Computed values

uranium trioxide [No. 63] by r2SCAN+rVV10 => volume 14 Å³ per atom [experimental value: UO3 (Pm-3m): volume 17.82 Å³/atom (diffraction)]